Computed values

HSE06 hybrid DFT run on UO3 (space group #127) finished: volume = 18.2 Å³ per atom; vs lab value: UO3 (Pm-3m): volume 18.06 Å³/atom (diffraction)
r2SCAN meta-GGA run on Na2SrP4O12 (space group #125) finished: volume = 12.7 Å³ per atom; vs lab value: volume 12.74 Å³/atom (diffraction)
PET-OMat-S (machine-learned potential) run on gahnite (ZnAl2O4), [111] axis strained uniaxially by -2.25% finished: volume = 9.6 Å³ per atom; vs lab value: unstrained ZnAl2O4 (Fd-3m): volume 9.44 Å³/atom (diffraction)
DFT (PBEsol) run on NaLiMgZrSe4 (space group #10), [100] axis strained uniaxially by -1% finished: volume = 21.3 Å³ per atom
r²SCAN+rVV10 run on AgTeCl (space group #12) finished: volume = 28.8 Å³ per atom
r2SCAN meta-GGA run on MnFeGe (space group P-3m1) finished: volume = 13.1 Å³ per atom
r2SCAN meta-GGA run on LaPtAl3 (space group #62) finished: volume = 20.2 Å³ per atom
PET-MAD-S 1.6 (machine-learned potential) run on ScAu4 (space group I4/m) finished: volume = 17.9 Å³ per atom
r2SCAN meta-GGA run on Sc2ZrAg (space group #44) finished: volume = 21.9 Å³ per atom
HSE06 hybrid DFT run on TaSiGe (space group #151) finished: volume = 15.2 Å³ per atom
r²SCAN+U run on CrTiMoO6 (space group #113) finished: volume = 10.6 Å³ per atom
r2SCAN meta-GGA run on La2Ni12Si7 (space group P-6) finished: volume = 13.2 Å³ per atom